DFT results

Mg2O3Zn in #71 | a hybrid's calculation of manganese's light (HSE06 ΔSCF on r²SCAN+U's structure, scaled to measurement) | photon energy of Mn(II) emission: 1.66 eV
cubic Ba2CaO6W | a hybrid's calculation of manganese's light (HSE06 ΔSCF on r²SCAN+U's structure, scaled to measurement) | photon energy of Mn(II) emission: 1.95 eV
rosiaite-type CaO6Sb2 | a hybrid's calculation of manganese's light (HSE06 ΔSCF on r²SCAN+U's structure, scaled to measurement) | photon energy of Mn(II) emission: 2.513 eV
double perovskite HfLa2MgO6 | a hybrid's calculation of manganese's light (HSE06 ΔSCF on r²SCAN+U's structure, scaled to measurement) | photon energy of Mn(II) emission: 1.58 eV